r2SCAN predicts that BAlNP [Pmm2, orthorhombic] has a density ρ of 3.082 g/cc, an avg. NN distance rNN of 1.787 Å, a lattice parameter a of 2.720 Å, a length of lattice vector b of 3.414 Å, a lattice constant c of 4.803 Å and an average nearest-neighbor distance at the 4-coordinate B site of 1.817 Å.
r2SCAN predicts that SiO2 [Cc, monoclinic] (pressurized to 3 GPa) has a volume of 13.4 Å³/atom. In the lab, SiO2 (Cc) at ambient pressure shows a volume of 14.74 Å³/atom (diffraction).
r²SCAN+U predicts that MnH2CPO6 [C2/m, monoclinic] has a volume of 10.5 Å³/atom.
r2SCAN predicts that Ca2Cu6P5 [I4/mmm, tetragonal] has a density ρ of 5.26 g/cc, an energy above the lowest-energy combination of other phases of 1 meV/atom, a cohesive energy of 3.97 eV per atom and a Fermi-level density of states of 0.17 per eV per atom.
r2SCAN gives WC-type MoP a lowest zone-center optical phonon frequency (negative if imaginary) of 398.9 cm^-1, a basal-plane resistivity due to electron-phonon scattering at room temperature of 12.53 micro-ohm cm, a 300 K lattice-scattering resistivity along c of 9.092 micro-ohm cm, an electron-phonon coupling strength λ of 0.278 and a mean free path of electrons at room temperature of 10.64 nm.
Stillinger-Weber (force field) predicts that Cd4Se3S [Cm, monoclinic] has a volume of 26.9 Å³/atom.
PBEsol gives BeHgS2 [R3m, rhombohedral] (remark: without LO-TO splitting) a top zone-centre optical mode of 591 cm^-1.
LDA predicts that MgCuSn [F-43m, cubic] has a volume of 18.7 Å³/atom. When MgCuSn (F-43m) is measured, the volume is 20.09 Å³/atom (diffraction).
vdW-DF-C09 gives alpha-Pt2Si (+2.25% strain applied along the [100] axis) a DOS within ~0.2 eV of EF of 0.257 states/eV per atom, an average Fermi velocity of 10.35 10⁵ m/s, a total energy per atom referenced to zero strain of 3.487 meV/atom and an axial stress under uniaxial loading (tensile positive) of 2.955 GPa.
PBE gives the Ir2GeSi (100) surface [P21, monoclinic] (thickness t = 9.7 Å) a γ_surf of 0.96 J/m^2.
phonons alone in PBEsol, at 300 K predicts that ThAuSn [Imm2, orthorhombic] has a 300 K mean free path of conduction electrons of 7.8 nm.
r²SCAN+rVV10 gives Si7PH7 [P1, triclinic] an effective mass of electrons of 0.39 mₑ.
r2SCAN gives AlB2-type ZrB2 ([11-20] axis strained by +1.6%, remaining dimensions unchanged) an electron-phonon coupling strength λ of 0.131 and a mean free path of electrons at room temperature of 44.63 nm.
r2SCAN predicts that Si3O4Br2Cl2 [I-4] has a density ρ of 2.10 g/cc, an energy above the lowest-energy combination of other phases of 14 meV/atom and a cohesive energy of 4.95 eV per atom.
r²SCAN+rVV10 gives CsOH·2H2O [I4mm, tetragonal] a computed energy gap of 5.62 eV.
r2SCAN predicts that VMoN2 [Pmm2] has a volume of 9.3 Å³/atom.
PBEsol gives Ra2CuAsF2 [P63/mmc] a formation enthalpy of -2.18 eV per atom.
r2SCAN gives SrUON2 [P4/mmm, tetragonal] a density ρ of 7.89 g/cc, an energy above the lowest-energy combination of other phases of 48 meV/atom and a cohesive energy of 6.01 eV per atom.
HSE06 predicts that BePO2N [Cc, monoclinic] has a magnetization M of 0.00 Bohr magnetons per atom.
PBE gives YNiIn2 [Cmcm, orthorhombic] a density ρ of 7.44 g/cc, an energy above the lowest-energy combination of other phases of -14 meV/atom, a cohesive energy of 3.85 eV per atom and a Fermi-level density of states of 0.46 per eV per atom.
r²SCAN+rVV10 predicts that Ca4Hf5N8 [P-3m1] has a lowest plasma energy ħω_p over all polarisations of 1.25 eV, a total solar absorptance of a smooth, flat surface of 51 %, a plasmonic quality factor −ε1/ε2 at 633 nm of 0.33, a reflectivity at 633 nm of 34 %, a light transmittance τv of a layer of thickness 10 nm under daylight illumination of 82 % and a ΔR between polarizations at 633 nm of 5 points.
PBE predicts that CaPt3Si2 [P6/mmm, hexagonal] has a density ρ of 10.85 g/cc, an energy above the lowest-energy combination of other phases of 42 meV/atom, a cohesive energy of 5.45 eV per atom and a Fermi-level density of states of 0.59 per eV per atom.
r²SCAN+D4 predicts that CuSbCl4 [I41/a, tetragonal] has a formation enthalpy of -0.84 eV per atom.
r2SCAN predicts that K2Ca2Ir2O9 [C2] has a largest atom-resolved magnetic moment of 0.95 Bohr magnetons and a volume magnetization μ0M of 0.00 T.
r²SCAN+D4 predicts that (C2H5N2S2)(SCN) [P1] has a density ρ of 1.41 g/cc.
a learned potential, harmonic, on a structure that the potential relaxed and DFT didn't gives ZnGa4 [P4/mcc, tetragonal] a MLIP-predicted lowest ω_opt(Γ) (< 0 if imaginary) of 45 cm^-1, a ML-potential frequency of the top Gamma-point phonon excluding the LO shift of 233 cm^-1, a phonon ω_min over cell-doubling q (ML potential, < 0 if imaginary) of 27 cm^-1, a most negative phonon frequency (MLIP, 0 if no imaginary modes) of 0 cm^-1, a maximum phonon frequency (machine-learning potential) of 235 cm^-1 and a first moment of the normalised phonon DOS from a machine-learned potential of 98 cm^-1.
PBEsol predicts that Sr3Al2Si2 [Immm, orthorhombic] (lattice parameters set to Ba3Al2Si2 values) has a DOS within ~0.2 eV of EF of 0.311 states/eV per atom.
PBEsol gives PbTiO3 [P4mm, tetragonal] (biaxial ε∥ = +3%, (001) plane) a total energy per atom referenced to zero strain of 13.14 meV/atom and a mean in-plane stress σ∥ (positive = tensile) of 6.166 GPa.
r2SCAN gives HfNi2Al5 [I4/mmm] an incompressibility of 135 GPa.
PBE predicts that BaTaO2N [P3121, trigonal] has a volume of 14.2 Å³/atom.
r2SCAN gives KGdF4 [P4/mmm, tetragonal] an incompressibility of 67 GPa.
PBEsol predicts that Pt2Cu3 [P-3m1, trigonal] (remark: without LO-TO splitting) has a top zone-centre optical mode of 262 cm^-1.